tetrafluoroethylene [P2_1/c], at a pressure of 2 GPa | DD-PBE0 | calculated band gap 9.7 eV
Li2Ga2S3Se [R3m] | HSE06+D3(BJ) | calculated band gap 0.0 eV
FeGe2F6 [C2/c] | hybrid DFT (HSE06) | calculated band gap 1.9 eV
Pd4VSi5 [P3m1] | hybrid DFT (HSE06) | calculated band gap 0.0 eV
SiAs2 [C2/m] | hybrid DFT (HSE06) | calculated band gap 0.9 eV
C18H20Ag2N4O6S2 [P-1] | hybrid DFT (HSE06) | calculated band gap 3.6 eV
CdLiNaO2 [C2/m] | HSEsol | calculated band gap 2.4 eV
Hg3Te2Se [Cc] | hybrid DFT (HSE06) | calculated band gap 0.0 eV
SnInPd [Cmmm] | hybrid DFT (HSE06) | calculated band gap 0.0 eV
Ga2Co3Mn [P-3m1], at a pressure of 3 GPa | DFT (PBEsol) | calculated band gap 0.0 eV
Fe3CuLi3O8 [R-3m] | hybrid DFT (HSE06) | calculated band gap 0.0 eV
Ta2BeO6 [P4_2/mnm] | DFT (r2SCAN) | calculated band gap 3.1 eV
BiInSeS2 [P21/m] | hybrid DFT (HSE06) | calculated band gap 1.8 eV
In2KF8 [C2/m] | DFT (r2SCAN) | calculated band gap 1.6 eV
Ac2Sc2Si2C [I4/mmm] | DFT (r2SCAN) | calculated band gap 0.0 eV
AgYSr2S4 [P2/m] | DFT (r2SCAN) | calculated band gap 1.2 eV
antimony trifluoride [C2/m] | hybrid DFT (HSE06) | calculated band gap 5.4 eV; vs measured: SbF3 (Ama2): optical gap = 4.3 eV (UV-vis-NIR absorption edge)
ScHBrCl [P6_3mc] | hybrid DFT (HSE06) | calculated band gap 3.9 eV
Ba3Al2Ge4 [C2/m], (010) surface, 4.3 Å film | DFT (PBEsol) | calculated band gap 0.0 eV
delafossite copper aluminum oxide [R-3m], +3% (10-10) biaxial strain, out-of-plane dimension fixed | HISS | calculated band gap 4.0 eV
Cd4SnSiO8 [F-43m] | hybrid DFT (HSE06) | calculated band gap 2.2 eV
Au2BaO4 [I4_1/a] | GW (G0W0 from r2SCAN) | calculated band gap 3.2 eV
AlCa2O4 [I4/mmm] | DFT-LDA | calculated band gap 0.0 eV
Ni3Rh4Ge [I4/mmm] | DFT (r2SCAN) | calculated band gap 0.0 eV